First-principles data

RbZn(HSeO3)2Br (space group P2/c)
functional: DFT-r2SCAN
volume per atom: 16 Å³/atom

Ba3HfFe2O9 (space group P-3m1)
functional: DFT-HSE06
maximum site-projected spin moment: 3.766 Bohr magnetons

TiNbCP (space group P6_3mc)
functional: DFT-r2SCAN
normalized first moment of the occupied P 3p projected density of states about E_F: -3.74 eV

TaNiIrGa (space group I-4m2)
functional: DFT-r2SCAN
(V_xx − V_yy)/V_zz at the Ta site: 0.00
EFG tensor eigenvalue V_zz for Ni: -4.88 ×10²¹ V/m²
(V_xx − V_yy)/V_zz at the Ni site: 0.00

Ca3InNSb2 (space group Immm)
functional: MACE-MPA-0 (machine-learned potential)
frequency of the lowest Γ-point optical mode (negative values denote imaginary frequencies): 39.23 1/cm

YSc2Sn (space group P4/mmm)
functional: DFT-r2SCAN
real part of the dielectric constant at a wavelength of 633 nm: 3.5
optical dielectric constant (imaginary part, 633 nm): 15

BaGe2P2 (space group P4_2mc)
functional: DFT-r2SCAN
hole effective mass in the ab plane: 0.38 m0
c-axis hole effective mass: 0.39 m0

Na2CrO4·4H2O (space group P2_1/c), (001) facet, H-terminated, with half a layer of Na and O beneath
functional: DFT-r2SCAN
vertical relaxation of surface hydrogen (negative towards the centre of the slab): -0.06 Å

MnCoNi2Al4 (space group P4/mmm)
functional: DFT-HSE06
calculated electronic band gap: 0.0 eV

Fr2NiF6 (space group Fm-3m)
functional: DFT-r2SCAN
volume per atom: 21 Å³/atom

BaCuZn2 (space group Cmcm), +1.5% strain applied along the [100] axis
functional: DFT-r2SCAN
a-axis lattice constant: 4.182 Å
unit cell dimension b: 11.71 Å
unit cell dimension c: 7.452 Å
mass per unit volume: 6.035 g cm⁻³
⟨d_NN⟩: 2.667 Å
min. Zn–1NN distance: 2.508 Å

Cu5NiS4 (space group Pmmn)
functional: DFT-r2SCAN
E_f: -0.2 eV atom⁻¹

α-Sr2VO4 (space group I4/mmm), Sr migration by the vacancy mechanism, charge: 2, path: the easiest that leads in all three directions
functional: r²SCAN+U on a learned potential's paths
migration barrier E_m for 3D percolation: 3.37 eV

bcc vanadium, (111) facet, slab thickness = 12.0 Å
functional: DFT-PBEsol
E_vac − E_F: 3.9 eV
measured: V (bcc, Im-3m): work function 4.3 eV (photoelectric emission)

Sc8CP3Se4 (space group R-3m)
functional: DFT-r2SCAN
nearest-neighbour Sc–C distance: 2.41 Å
nearest-neighbour Sc–P distance: 2.58 Å
nearest-neighbour Sc–Se distance: 2.74 Å

SrNiP2O7 (space group P2_1/c)
functional: r²SCAN+U and HSE06
vibrational frequency with the highest IR intensity: 1101 1/cm
infrared intensity I_IR of the strongest IR-active phonon: 1128 km/mol
total IR intensity: 7185 km/mol
highest polar LO phonon frequency: 1206 1/cm

beta-Si3N4 (space group P63/m), interstitial N, in the growth that favours it most
functional: r²SCAN with HSE06 band edges
defect formation energy of the +3 charge state for E_F at the valence band edge: 5.18 eV
defect formation energy of the +2 charge state for E_F at the valence band edge: 4.68 eV
defect formation energy of the +1 charge state for E_F at the valence band edge: 5.04 eV
defect formation energy of the 0 charge state for E_F at the valence band edge: 6.25 eV
defect formation energy of the -1 charge state for E_F at the valence band edge: 8.44 eV
defect formation energy of the -2 charge state for E_F at the valence band edge: 12.44 eV

MnCr2Se6 (space group C2/m)
functional: r²SCAN+rVV10
N_3d(E_F) of Mn in states/(eV·Mn atom): 0.11
N_3d(E_F) of Cr in states/(eV·Cr atom): 0.43
N_4p(E_F) of Se in states/(eV·Se atom): 0.39

CuGe2P3 (space group Cc)
functional: DFT-r2SCAN
hydrostatic pressure coefficient of the energy gap: 21.7 meV/GPa
calculated dE_g/d ln V: -1.96 eV
calculated volume deformation potential of the minimum direct band gap: -4.67 eV
bulk modulus: 90.3 GPa
measured: CuGe2P3 (alloy, F-43m): bulk modulus 86.7 GPa

vanadium sesquioxide (space group Iba2)
functional: r²SCAN+U
volume per atom: 10 Å³/atom
measured: V2O3 (R-3c): volume 9.88 Å³/atom (diffraction)

Tl3Cd2NpSe6 (space group C2/m)
functional: r²SCAN+rVV10
n(Np 5f) per atom summed over filled states: 4.0
n(Se 4p) per atom summed over filled states: 4.6

CaGa2Si2As2 (space group R-3m)
functional: r²SCAN+rVV10
calculated electronic band gap: 0.5 eV

Y2Au3Ga2 (space group C2/m)
functional: DFT-r2SCAN
EFG tensor eigenvalue V_zz for Y: -2.00 ×10²¹ V/m²
(V_xx − V_yy)/V_zz at the Y site: 0.67
EFG tensor eigenvalue V_zz for Ga: -3.89 ×10²¹ V/m²
(V_xx − V_yy)/V_zz at the Ga site: 0.26
Ga quadrupolar coupling constant C_Q (absolute value): 16.1 MHz
frequency of the uppermost Ga NQR line: 8.12 MHz

Li5NCl2 (space group R-3m)
functional: DFT-r2SCAN
high-frequency dielectric constant: 3.38
phonon contribution to the static permittivity: 6.39
optical index n: 1.84
linear birefringence: 0.021
reflectivity below the band gap: 0.087
α_el: 11.4 Å³ per formula unit